Crystal	Symmetry	Case	Functional	Remark	Result	experimental value
tetragonal Y2CoZnC	P4/mmm	-	r²SCAN	The state that began with all its spins parallel has lost its moments, and lies 50 meV per spin above this order in r2SCAN, which is far less than parallel spins do in the model. So its spins don't follow the model, and none of these values can be relied on	antiferromagnetic-to-paramagnetic transition temperature 197 K; mean-field estimate of the ordering temperature 460 K; magnon bandwidth W 456 meV	-
LaMgAg2	Amm2	-	r²SCAN	-	interband imaginary permittivity ε″ at 0.5 eV 68; interband imaginary permittivity ε″ at 0.75 eV 45; interband imaginary permittivity ε″ at 1 eV 35; interband imaginary permittivity ε″ at 1.25 eV 32; interband imaginary permittivity ε″ at 1.5 eV 21; interband imaginary permittivity ε″ at 2 eV 12	-
MgTe	R-3m	-	r2SCAN+rVV10	-	average volume per atom 33.1 Å^3/atom	MgTe (P63mc): volume 32.42 Å³/atom (diffraction)
orthorhombic BaMg2MnSe4	Cmcm	V_Se⁰ (next to 3 Mg and 1 Mn), periodic cell with 32 atoms	PBEsol+DMFT	-	largest persistent d-electron local moment in the paramagnet 4.828 Bohr magnetons; largest instantaneous d-shell magnetic moment 4.846 Bohr magnetons	-
tetragonal Zn2SiSe4	I-42m	temperature: 600, carriers: holes, doping: 19	r²SCAN	-	p-type power factor anisotropy at 600 K (AMSET, best-axis peak over worst-axis value at the same doping) 1.5; peak p-type ZT at 600 K with an assumed lattice thermal conductivity 0.62; hole deformation potential Ξh 1.0 eV; high-frequency dielectric constant used as input to AMSET 6.2	-
monoclinic Cs2SiS3	C2/m	uniaxial strain ∥ [010]: -2.25%	r2SCAN+D4	-	εs 6.8	-
orthorhombic Sc2Ni3Pt3	Pmmm	-	r2SCAN with spin–orbit coupling	-	magnetocrystalline anisotropy coefficient 0.46 MJ/m³; E_MAE 0.11 meV per magnetic atom; net spin magnetization 0.13 T	-
1L-InSe contacted by Os (0001)	-	-	r2SCAN+rVV10	the sheet didn't stay whole	work per unit area to rigidly separate the interface 2.46 J m⁻²; equilibrium interlayer distance deq 2.30 angstrom; contact work function 5.52 eV; sheet-induced vacuum level shift -0.249 eV	-
monoclinic PdSO4	C2/c	-	r²SCAN	-	total magnetic moment per atom 0.00 μB per atom	-
ZrCu5 contact on GaN (000-1)	-	-	r²SCAN	-	interfacial energy 0.64 J m⁻²	-
TlF	Pbcm	holes	HSE06 with spin–orbit coupling	-	maximum PF/τ at 300 K 33 ×10¹⁰ W/(m K² s); maximum PF/τ at 600 K 70 ×10¹⁰ W/(m K² s); maximum PF/τ at 900 K 89 ×10¹⁰ W/(m K² s)	-
orthorhombic Li2MnS2	Ibam	-	r²SCAN	-	EFG Vzz (Li) 0.137 ×10²¹ V/m²; asymmetry parameter of the electric field gradient at Li 1; Li quadrupolar coupling constant CQ (absolute value) 0.133 MHz; highest zero-field quadrupole resonance frequency of the Li nuclei 0.077 MHz; EFG Vzz (Mn) 4.12 ×10²¹ V/m²; asymmetry parameter of the electric field gradient at Mn 0.17	-
tetragonal Ag2HgSiTe4	I-42m	at T = 300 K	r2SCAN+rVV10	-	lattice thermal conductivity κL of an individual 100 nm crystallite along the a axis 0.41 W/m-K; single-grain lattice thermal conductivity κl (b axis, 100 nm grain) 0.41 W/m-K; single-grain lattice thermal conductivity κl (c axis, 100 nm grain) 0.33 W/m-K	-
tetragonal Y2Pd4CuP3	P-4m2	-	r²SCAN	-	mean Bader atomic volume of yttrium 15.2 Å³; mean Bader atomic volume of palladium 17.8 Å³; mean Bader atomic volume of copper 13.1 Å³; mean Bader atomic volume of phosphorus 17.5 Å³	-
rhombohedral FeF3	R-3c	-	HSE	-	calculated Eg (direct) 5.45 eV	-
trigonal Sr6Pt2Au	P-31m	-	r²SCAN	-	modulus of rigidity 12.4 GPa; tensile modulus 32.4 GPa; Poisson's ratio σ 0.31; density 5.28 g/cc; bulk modulus 27.9 GPa; universal elastic anisotropy (AU) 0.03	-
monoclinic Ca2P2O7	C2/m	-	r²SCAN	-	mean net atomic charge of Ca from Bader analysis 1.66 e; mean net atomic charge of P from Bader analysis 3.89 e; mean net atomic charge of O from Bader analysis -1.59 e	-
trigonal In4P2AsSb	P3m1	(0001) in-plane biaxial strain of -2%	GGA-PBEsol	-	average volume per atom 27.5 Å^3/atom	-
Zn2CoO4	P4122	-	r2SCAN+U	-	mean net atomic charge of Zn from Bader analysis 1.36 e; mean net atomic charge of Co from Bader analysis 1.69 e; mean net atomic charge of O from Bader analysis -1.10 e	-
tetragonal NiFeN	P4/mmm	-	r²SCAN	-	K0 200 GPa	-
Pb4CdS3Se2	I4mm	-	GGA-PBEsol	doubtful: differences from other cells or methods may come from unequal k-meshes, smearings or other settings	lowest ω_opt(Γ) (< 0 if imaginary) 10.38 cm^-1	-
tetragonal CSi7	P-4m2	-	WC	-	near-Fermi-level density of states (DOS, window half-width ≈ 0.2 eV) 0.053 states/eV per atom	-
CeNi2F8	C2/m	-	HSE	-	calculated Eg (direct) 2.02 eV	-
Mg2VO4	I41/amd	-	r2SCAN+U	-	elastic tensor component C11 299 GPa; elastic tensor component C12 85.9 GPa; elastic tensor component C13 115 GPa; elastic tensor component C33 296 GPa; elastic tensor component C44 99.1 GPa; elastic tensor component C66 7.2 GPa	-
CaHfTi2O7	P-1	N on O's site, site 2i at 0.07 0.22 0.79, in the growth that favours it most	r2SCAN with HSE06 band edges	further charges may be stable	E_f(q = +3, EF = E_VBM) -3.45 eV; E_f(q = +2, EF = E_VBM) -1.35 eV; E_f(q = 0, EF = E_VBM) 2.78 eV; E_f(q = -1, EF = E_VBM) 4.15 eV	-
orthorhombic Mg5Rh2Au	Pbam	-	r²SCAN	-	Rh 4d partial density of states at the Fermi level per eV per Rh atom 0.71; Au 5d partial density of states at the Fermi level per eV per Au atom 0.055	-
cubic CmPd3	Pm-3m	-	r²SCAN	-	unscreened free-carrier plasma energy ħω_p 4.60 eV; ħω of the lowest plasmon 1.01 eV; width of the transparent region above the plasmon frequency 0.00 eV; solar absorptance αs (opaque) 54 %; VLT (10 nm film) 32 %; interband ε2 averaged over 800–2500 nm 4.7	-
orthorhombic La2GeSe	Pmmn	-	r2SCAN+rVV10	-	CIE L* 64; a* coordinate in CIELAB color space 2; b* value -1; C* value in CIELAB color space 2	-
monoclinic BaPb2SnTe4	P2/m	-	SevenNet-l3i5 (machine-learned potential)	-	G_Hill 17.09 GPa; Hill Young's modulus EH 43.50 GPa; νH 0.273; polycrystalline longitudinal sound velocity 2.877 km/s; vt (polycrystal) 1.609 km/s; elastic Debye temperature θD 159.8 K	-
Fe3SnGe	R-3m	(0001) surface, ending in half a plane of Sn over Fe3Ge	r²SCAN	-	Fe magnetic moment (topmost sites, within atomic spheres) 2.74 Bohr magnetons	-
rhombohedral ZrMn3Sb8	R-3	-	r²SCAN	-	modulus of rigidity 20 GPa; tensile modulus 53 GPa	-
tetragonal ScZrInAl	P4mm	-	r²SCAN	-	interband imaginary permittivity ε″ at 0.5 eV 46; interband imaginary permittivity ε″ at 0.75 eV 37; interband imaginary permittivity ε″ at 1 eV 25; interband imaginary permittivity ε″ at 1.25 eV 27; interband imaginary permittivity ε″ at 1.5 eV 20; interband imaginary permittivity ε″ at 2 eV 16	-